In the lab, MgVO3 (Cmmm) shows a volume of 13.88 Å³/atom (diffraction). With r2SCAN+U, at 300 K with vibrations, we obtain for MgVO3 in Cmcm a r2SCAN+U volume at 300 K including vibrational effects of 13.99 Å^3/atom.